First-principles data

MgNi3Ga2 [P63/mmc]
functional: r²SCAN
3d orbital population per Ni atom (occupied states): 8.9
nickel 3d band centre (filled states only, Fermi level at zero): -1.87 eV
4s orbital population per Ga atom (occupied states): 1.3
gallium 4s band centre (filled states only, Fermi level at zero): -7.02 eV
4p orbital population per Ga atom (occupied states): 2.6
gallium 4p band centre (filled states only, Fermi level at zero): -3.73 eV

Cs3B6H12Se4Br [P63mc], vacant bromine site (VBr)
functional: HSE
remark: further charges may be stable
charge-state transition level (+1/0) referenced to the VBM: 4.25 eV
charge-state transition level (+1/0) under the CBM: 1.37 eV

NbVFe2Sb2 [P-4m2]
functional: r²SCAN
mass density: 8.299 g/cm³
mean nearest-neighbour distance: 2.525 Å
mean Nb–neighbor distance (4 nearest neighbors): 2.549 Å
mean V–neighbor distance (4 nearest neighbors): 2.514 Å

Hf2Al4C5 [R-3m]
functional: r²SCAN
real permittivity ε′ at 633 nm: 11
Im(ε) at 633 nm: 12

Gd2MnFe2 [Immm], at 5 GPa
functional: GGA-PBEsol
lowest ω_opt(Γ) (< 0 if imaginary): 107.5 1/cm

Li8Pb3 [R-3m]
functional: r²SCAN
(1/ρ)(dρ/dT) at room temperature: 0.37 % per K
specific electrical resistance at 77 K: 3.8 μΩ·cm
8 nm wire resistivity at room temperature along the best of three axes: 39 μΩ·cm
current-weighted MFP at room temperature: 12 nm
transport relaxation time τ_tr (Drude model, 300 K): 14 fs
electron thermal conductivity k_e at room temperature (WF law): 33 W/(m·K)

Mo2TiS5Se [Cm]
functional: rVV10
average volume per atom: 19.4 Å³/atom

NaSeO2 [P2/c]
functional: r²SCAN+SOC
hole-band spin splitting: 0.00 meV
valence-band spin-splitting constant: 0.00 eV Å
spin splitting of the conduction band: 0.00 meV
k-linear conduction-band spin-splitting coefficient: 0.00 eV Å

monolayer antimonene on a Fe(110) electrode
functional: r²SCAN+rVV10
unrelaxed work of separation W_sep: 1.67 J/m²
interfacial separation d_int: 2.36 Å
contact work function: 5.03 eV
vacuum-level shift ΔE_vac upon sheet adsorption: -0.674 eV

Pd6Zn5Sb [Cmmm]
functional: r²SCAN
average volume per atom: 14.7 Å³/atom

BaSrAl4O8 [Imm2], at 600 K
functional: r²SCAN
κ_L along a in a single 100 nm grain: 2.1 W/(m·K)
grain-interior phonon thermal conductivity parallel to b at 100 nm grain size: 2.1 W/(m·K)
lattice thermal conductivity κ_L of an individual 100 nm crystallite along the c axis: 1.9 W/(m·K)

gamma-TaON
functional: G0W0 with spin-orbit coupling
calculated VBM–CBM gap: 3.49 eV
measured: optical gap 2.15 eV (roughly, at an unstated temperature)

Y3MgO [Pm-3m]
functional: r²SCAN
surface energy for the energetically favored orientation and termination: 0.95 J/m²
WF of the most easily formed facet in its most stable termination: 2.90 eV

Ca2HfSnN4 [P2/m], at 600 K
functional: r²SCAN
upper cut-off frequency enclosing 50% of the integrated spectral thermal conductivity κ(ω) for 100 nm grains: 130 1/cm
upper cut-off frequency enclosing 90% of the integrated spectral thermal conductivity κ(ω) for 100 nm grains: 306 1/cm

SrPdSn [Pnma]
functional: r²SCAN
nearest-neighbour Pd–Sn distance: 2.79 Å
nearest-neighbour Sr–Pd distance: 3.17 Å

Sc4FeRh [C2/c]
functional: r²SCAN
nearest-neighbour Sc–Fe distance: 2.64 Å
nearest-neighbour Sc–Rh distance: 2.69 Å

C12H8MnN4S2 [C2/c], (110) surface, ending in 2 H (out of C3H2NS) over 2 C, C2H2, CNS, H, H, CH, C3NS (out of C3H2NS) and C, from the bulk band edges
functional: HSE
surface ionisation energy: 5.34 eV

FrCuAlF6 [Imma]
functional: r²SCAN
principal EFG component V_zz at the Al site: 1.74 ×10²¹ V/m²
(V_xx − V_yy)/V_zz at the Al site: 0.04
magnitude of the Al quadrupole coupling constant: 6.16 MHz
maximum aluminum nuclear quadrupole resonance (NQR) frequency: 1.85 MHz

Tm2NiAs2 [P63/mmc]
functional: HSE
intrinsic conductivity per unit relaxation time (σ/τ) at room temperature: 83 ×10¹⁸ per Ω m s
intrinsic conductivity per unit relaxation time (σ/τ) at T = 600 K: 86 ×10¹⁸ per Ω m s
intrinsic conductivity per unit relaxation time (σ/τ) at T = 900 K: 91 ×10¹⁸ per Ω m s

HfCu3 [Pmmn]
functional: r²SCAN
ratio of absorption cross-section to particle volume for a small sphere suspended in water at wavelengths of 400 to 700 nm: 17 μm²/μm³
ratio of absorption cross-section to particle volume for a small sphere suspended in water at wavelengths of 700 to 1350 nm: 5.5 μm²/μm³

WN2 (10-11) [P6422], 15.8 Å film
functional: rev-vdW-DF2
calculated VBM–CBM gap: 0.19 eV

Ni5Zn6 [Immm]
functional: r²SCAN
density of states at the Fermi level: 0.46 per eV per atom

La3AgSnS7 [P63], neutral vacant silver site (VAg), Ag-rich
functional: r²SCAN
E_form: 1.45 eV

monoclinic ZrO2 [P21/c], Cl on O's site next to interstitial O
functional: HSE
metastable charge-state transition level (+2/+1) referenced to the VBM: 0.63 eV
metastable charge-state transition level (+2/+1) under the CBM: 4.57 eV

AgZn(SO4)2 [C2/m]
functional: r²SCAN
DOS effective mass m_d* of the conduction band: 5.7 m_0
effective density of states in the conduction band at room temperature: 3.4e+20 per cm³
ΔE to next CB (same spin): 4.37 eV
hole effective mass m_h*: 1.6 m_0
hole DOS mass m_dh: 1.6 m_0
effective density of states in the valence band at room temperature: 5.3e+19 per cm³

TiSi3C4 [P3m1], +2.4% uniaxial strain along [0001], other dimensions held
functional: PET-OMAD-S (machine-learned potential)
strain energy: 8.293 meV atom⁻¹
σ (uniaxial, tension positive): 9.684 GPa

AcNp2O8 [Cm]
functional: r²SCAN+U
total spin magnetic moment with spin-orbit coupling: 0.92 μB per formula unit

BiSbSe2Te [P21/m]
functional: DFT-LDA
ΔH_f: -0.24 eV/atom

FeRh2Pt5 [Fmmm]
functional: r²SCAN
ρλ product along the least favorable axis: 8.61 ×10⁻¹⁶ Ω m²
spin polarisation of the current: 9 %

Ga6N3PAs2 [P3m1]
functional: r²SCAN
calculated VBM–CBM gap: 0.00 eV

ordered Ta0.25Nb0.75Mn2 [P1]
functional: r²SCAN
elastic constant C45: -0.2 GPa
elastic constant C46: 0.2 GPa
elastic constant C56: -0.6 GPa

GeAs4Te7 [P-3m1], electrons
functional: r²SCAN+SOC
remark: The undoped crystal's own electrons and holes change the coefficient by 10 μV/K or more up to 10¹⁸ per cm³ at 300 K, up to 10¹⁹ at 600 K and up to 10²⁰ at 900 K, and the second set's often at heavier doping and lower temperature too. Those values, of which some even have their sign reversed, hang on the gap, and on giving electrons and holes the same relaxation time. r2SCAN usually makes a gap too narrow
Seebeck coefficient at 900 K and a carrier concentration of 1e+20 cm⁻³: -161 uV/K